Computed values

r²SCAN predicts that La3Mg7Ir4 [C2/m] has a bulk modulus B of 76 GPa.
In the lab, Mn3V2O8 (Cmce) shows a bulk modulus of 116 GPa (high-pressure XRD to 12 GPa). r2SCAN+U gives Mn3V2O8 [No. 212] a bulk modulus B of 107 GPa.
r²SCAN gives SrLaGa [Cmcm] a bulk modulus B of 23 GPa.
r2SCAN+U+rVV10 gives NiC4O4·4H2O [No. 15] a bulk modulus B of 34 GPa.
r2SCAN+rVV10 predicts that C2H2Cl2N2PbS2 [No. 19] has a bulk modulus B of 19 GPa.
PET-OMat-S (machine-learned potential) predicts that HfTiCu [No. 107] has a bulk modulus B of 115 GPa.
MACE-MPA-0 (machine-learned potential) predicts that CdInSbS [No. 160] has a bulk modulus B of 43 GPa.
r²SCAN predicts that KNaSi2 [No. 142] has a bulk modulus B of 22 GPa.